Laboratory data

Cs2SrV4O12 (P4/mmm, 19 atoms per cell, diffraction) by measurement -> unit cell volume 349.7 Å³